First-principles data

r²SCAN+rVV10 with HSE06 band edges predicts that a chalcopyrite magnesium germanium phosphide (110)/cubic strontium titanate (110) heterostructure has a valence band offset (MgGeP2 relative to SrTiO3) of 2.95 eV and a conduction band offset (MgGeP2 relative to SrTiO3) of 1.70 eV.
r²SCAN+rVV10 gives UAc2Rb3Te6 (space group C2/m) an EFG tensor eigenvalue Vzz for Ac of 5.54 ×10²¹ V/m² and an asymmetry parameter of the electric field gradient at Ac of 0.02.
r²SCAN with HSE06 band edges predicts that Cu vacancy in Dy3CuGeSe7 (space group P63) (in the growth that favours it most) (remark: further charges may be stable) has a defect formation energy with EF halfway between the VBM and CBM of 0.37 eV.
MVS predicts that alpha′-Ag3In (space group Pm-3m) (+3.6% uniaxial strain along [111], other dimensions held) has a DOS near EF (about ±0.2 eV) of 0.293 states/eV per atom and a mean Fermi speed of 12.66 10⁵ m/s.
PET-OMAD-S (machine-learned potential) gives WLuSr2O6 (space group C2/m) a lowest optical-branch frequency at the BZ center (negative for an imaginary mode) of 81.17 cm-1.
DFT-HSE06 gives N-site Si (Si_N) in 4H-AlN (site 2a at 0 0 0.31) (remark: further charges may be stable) an acceptor ionization energy (0/−1) of 2.98 eV and a trap depth Ec − Et (0/−1) of 2.33 eV.
DFT-r2SCAN predicts that Ba5Sr5In2 (space group C2/m) has a partial DOS of Ba 5d states at EF per eV and Ba atom of 0.83, a partial DOS of Sr 4d states at EF per eV and Sr atom of 0.62, a partial DOS of In 5s states at EF per eV and In atom of 0.018 and a partial DOS of In 5p states at EF per eV and In atom of 0.99.
DFT-HSE06 predicts that free carriers (electrons) in SmN (space group Fm-3m) has a Seebeck coefficient at 300 K and a carrier concentration of 1e+18 cm⁻³ of -413 uV/K, a Seebeck coefficient at 300 K and a carrier concentration of 1e+19 cm⁻³ of -222 uV/K and a Seebeck coefficient at 300 K and a carrier concentration of 1e+20 cm⁻³ of -75 uV/K.
r²SCAN+U predicts that Cr2FeO4 (space group I4_1/amd) has an overpotential for the oxygen evolution reaction (OER) of 0.71 V, a reaction free energy of the OH* → O* step of 1.44 eV, a ΔG_OH* of -0.01 eV and an absolute deviation of the OH* → O* reaction free energy from 1.6 eV of 0.16 eV.
DFT-PBEsol gives HfTeH2 (space group R3m) (remark: doubtful: the gap is so narrow that the bands may be inverted) a hole conductivity effective mass (directional harmonic mean) of 0.246 m_e.
r²SCAN+SOC gives electrons in MgInAlF6 (space group P312) a Seebeck coefficient at 600 K and a carrier concentration of 1e+18 cm⁻³ of -678 uV/K, a Seebeck coefficient at 600 K and a carrier concentration of 1e+19 cm⁻³ of -480 uV/K, a Seebeck coefficient at 600 K and a carrier concentration of 1e+20 cm⁻³ of -285 uV/K and a Seebeck coefficient at 600 K and a carrier concentration of 1e+21 cm⁻³ of -114 uV/K.
r²SCAN shifted to the HSE06 gap predicts that VAg2F7 (space group C2/c) has a calculated E_onset − Eg of 0.03 eV, an E_onset (direct absorption, α = 10/μm) of 1.45 eV, a direct optical absorption coefficient α at λ = 589 nm of 17 per μm and a limiting efficiency of a 0.5-micrometre-thick solar cell based on the direct absorption spectrum of 32.2 %.
DFT-r2SCAN gives Ga2Rh7Sr3 (space group R-3m) a formation energy from the elements of -0.50 eV per atom.
DFT-r2SCAN predicts that Pd9Zr2Ca (space group P4/mmm) has a G-modulus of 70.0 GPa, a Young's modulus E of 182 GPa, a Poisson ratio (ν) of 0.30, a theoretical density of 9.99 g/cm^3, a bulk modulus of elasticity of 151 GPa and a Ranganathan–Ostoja-Starzewski anisotropy index of 0.25.
DFT-HSE06 predicts that the (110) surface of pyrite-type ZnSe2 (space group Pa-3) (ending in ZnSe2 (out of Zn2Se2) over Se, from the bulk band edges) has a surface IP of 5.43 eV.
r²SCAN+rVV10 predicts that PdLi2Br6 (space group P-31m) has a formation energy from the elements of -0.95 eV per atom.
Measurements on PbO2 (P42/mnm) find a volume of 13.88 Å³/atom (diffraction). DFT-r2SCAN gives beta-PbO2 (space group P42/mnm) a mean atomic volume of 14.1 Å3/atom.
r²SCAN with HSE06 band edges predicts that F on O's site in α-quartz SiO2 (space group P3221) has a zero-phonon line (ZPL) for hole capture at q = -1 of 5.01 eV, a structural relaxation energy after a defect of charge -1 captures a hole of 2.75 eV, a mean phonon energy ħω for hole capture at q = -1 of 62 meV, a classical energy barrier for hole capture by multiphonon emission at charge -1 of 0.47 eV, a peak photon energy emitted if hole capture by the -1 charge state is radiative of 2.26 eV and a free-to-bound emission linewidth at 300 K (hole capture in charge state -1) of 1.06 eV.
r²SCAN+rVV10 gives CdP4 (space group P2_1/c) an energy required to separate the solid into free neutral atoms of 3.24 eV per atom.
DFT-HSE06 predicts that Tc2NiTlO8 (space group C2/m) has a calculated single-spin-channel band gap of 3.96 eV.
DFT-r2SCAN predicts that Ga2InZr (space group P4/mmm) has an occupation n_4s per Ga atom of 1.1, a centroid of the occupied Ga 4s PDOS (EF = 0) of -6.50 eV, an occupation n_4p per Ga atom of 2.0 and a centroid of the occupied Ga 4p PDOS (EF = 0) of -3.87 eV.
r²SCAN with HSE06 band edges gives H in an interstitial position (H_i) in minrecordite (CaZnC2O6) (in the growth that favours it most) a defect formation energy with EF halfway between the VBM and CBM of 1.69 eV.
DFT-r2SCAN predicts that Mg2Ag7Zn2 (space group Imm2) has a partial DOS of Ag 4d states at EF per eV and Ag atom of 0.031 and a partial DOS of Zn 3d states at EF per eV and Zn atom of 0.004.
DFT-r2SCAN gives Ni2AgS4 (space group Fd-3m) a Curie point temperature of 222 K, a mean-field ordering temperature of 251 K, a ΘCW of 251 K and a magnon bandwidth of 351 meV.
DFT-r2SCAN predicts that HfNbAg (space group P4/nmm) has a G-modulus of 53.7 GPa, a Young's modulus E of 143 GPa, a Poisson ratio (ν) of 0.33, a theoretical density of 11.1 g/cm^3, a bulk modulus of elasticity of 138 GPa and a Ranganathan–Ostoja-Starzewski anisotropy index of 0.14.
DFT-r2SCAN gives PuRb2CsF6 (space group P2_1/c) a distance to the convex hull of 33 meV per atom, a cohesive energy of 4.46 eV per atom, a theoretical density of 4.75 g/cm^3 and a formation energy with SOC of -3.381 eV per atom.
r²SCAN with HSE06 band edges predicts that F on Se's site in Ag2B2SeS3 (space group C2) has a trap level Et − Ev (+1/0) of 1.46 eV, a donor ionization energy (+1/0) of 1.29 eV, an acceptor ionization energy (0/−1) of 1.67 eV and a trap depth Ec − Et (0/−1) of 1.08 eV.
DFT-HSE06 predicts that GaTe (space group C2/m) has a calculated monolayer band gap of 1.66 eV.
DFT-r2SCAN gives BaSrO2 (space group R-3m) an Eg (r2SCAN, no SOC) of 3.03 eV.
In the lab, Li3As (P63/mmc) shows a volume of 16.27 Å³/atom (diffraction). DFT-r2SCAN predicts that Li3As (space group P6_3/mmc) has a mean atomic volume of 15.9 Å3/atom.
HSE06+SOC predicts that hole-type charge carriers in Sn2RuNiNb2 (space group I-42d) has a Seebeck coefficient at 600 K and a carrier concentration of 1e+18 cm⁻³ of 525 uV/K, a Seebeck coefficient at 600 K and a carrier concentration of 1e+19 cm⁻³ of 428 uV/K, a Seebeck coefficient at 600 K and a carrier concentration of 1e+20 cm⁻³ of 266 uV/K and a Seebeck coefficient at 600 K and a carrier concentration of 1e+21 cm⁻³ of 157 uV/K.
r²SCAN+rVV10 gives BiSnInCa (space group Pmmm) an In NQCC (absolute value) of 117 MHz, a position of the highest-frequency peak in the indium NQR spectrum of 19.1 MHz, an EFG tensor eigenvalue Vzz for Sn of 14.5 ×10²¹ V/m², an asymmetry parameter of the electric field gradient at Sn of 0.99, an EFG tensor eigenvalue Vzz for Bi of 55.0 ×10²¹ V/m² and an asymmetry parameter of the electric field gradient at Bi of 0.33.